MgInAlSnSb4 (P222) by r2SCAN+rVV10 → net moment 0.00 μB/atom
Nd<sub>3</sub>GdAl<sub>4</sub>O<sub>12</sub> (Pm) by r²SCAN (remark: 4f moments left out; the magnetic order is undecided) → net moment 0.35 μB/atom
Bi<sub>6</sub>MoO<sub>9</sub>Cl<sub>6</sub> (Pc) by r2SCAN+D4 → net moment 0.00 μB/atom
D03 Fe<sub>3</sub>Ga by r²SCAN → net moment 1.91 μB/atom
Ba<sub>3</sub>Y<sub>2</sub>P<sub>4</sub> (P-1) by r²SCAN → net moment 0.00 μB/atom
TiV<sub>2</sub>O<sub>4</sub> (P1) by r²SCAN (remark: the magnetic order is undecided) → net moment 0.10 μB/atom
Sc<sub>2</sub>MnGeC (P4/mmm) by r²SCAN → net moment 0.00 μB/atom
Cu<sub>3</sub>Ga<sub>3</sub>Te<sub>4</sub>Se<sub>2</sub> (C2) by r2SCAN+rVV10 → net moment 0.00 μB/atom
Mn3C2 (R-3c) by r²SCAN → net moment 1.35 μB/atom
BaCo<sub>2</sub>N<sub>2</sub>, (101) slab, film thickness ~8 Å, plane indexed on the ordered lattice, Cu replacing the outermost Co atoms by GGA-PBEsol → net moment 0.12 μB/atom
Hf3Pd4Bi4 (P-43m) by r²SCAN → net moment 0.00 μB/atom
Ba<sub>2</sub>CuSi<sub>2</sub>O<sub>7</sub> (C2/c) by r²SCAN → net moment 0.00 μB/atom
Ti<sub>2</sub>CrPt<sub>2</sub>CuAl<sub>2</sub> (P-4m2) by r²SCAN → net moment 0.00 μB/atom
cubic perovskite potassium trifluoromanganate (Pm-3m) by optB88-vdW (remark: in its own antiferromagnetic order) → net moment 0.00 μB/atom
D022 VPt3 (I4/mmm), -3% uniaxial strain along [001] by DFT-LDA → net moment 0.06 μB/atom; vs experiment: unstrained VPt3 (I4/mmm): saturation moment per atom = 0.025 μB (4.2 K, high-field magnetization to 150 kOe)
RbH3P2O6 (P-1) by r2SCAN+rVV10 → net moment 0.00 μB/atom
Ti<sub>3</sub>N (R-3c) by DFT-LDA → net moment 0.00 μB/atom
Sr<sub>2</sub>Cu<sub>3</sub>O<sub>5</sub> (Cmmm) by r²SCAN → net moment 0.00 μB/atom
Y<sub>2</sub>AgTe (R-3m) by HSE → net moment 0.00 μB/atom
Tl<sub>2</sub>LaNpS<sub>4</sub> (P2/m) by r2SCAN+rVV10 → net moment 0.00 μB/atom
Na<sub>3</sub>MnO<sub>4</sub> (I-42m) by HSE → net moment 0.25 μB/atom
OF (oxygen monofluoride) (C2) by r2SCAN+rVV10 → net moment 0.00 μB/atom
SrMn<sub>2</sub>Cl<sub>6</sub> (P-31m) by r2SCAN+U+rVV10 → net moment 0.00 μB/atom
orthorhombic perovskite strontium zirconium trioxide (Pnma) by r2SCAN0 → net moment 0.00 μB/atom
AgSbSe (Pbca) by r2SCAN+rVV10 → net moment 0.00 μB/atom
LiPb<sub>2</sub>IrO<sub>6</sub> (R3) by r²SCAN → net moment 0.06 μB/atom
HoTaC<sub>2</sub> (R-3m) by r²SCAN (remark: 4f moments left out) → net moment 0.00 μB/atom
Pb<sub>4</sub>Zr<sub>9</sub>N<sub>6</sub> (R-3m) by r²SCAN → net moment 0.00 μB/atom
Bi<sub>12</sub>Hf<sub>9</sub>Te<sub>16</sub> (P-3) by r2SCAN+rVV10 → net moment 0.00 μB/atom
LiFePO4 (Cmcm) by r2SCAN+U → net moment 0.00 μB/atom; vs experiment: LiFePO4 (orthorhombic olivine, Pnma): saturation moment per atom = 0.6286 μB (single crystal, in a saturating field, 5 K, pulsed-field magnetization)
Y<sub>4</sub>ScSe<sub>4</sub> (I4/m) by r²SCAN → net moment 0.00 μB/atom
Ti<sub>2</sub>Co<sub>3</sub>CuIn<sub>2</sub> (Pn-3m) by r²SCAN → net moment 0.00 μB/atom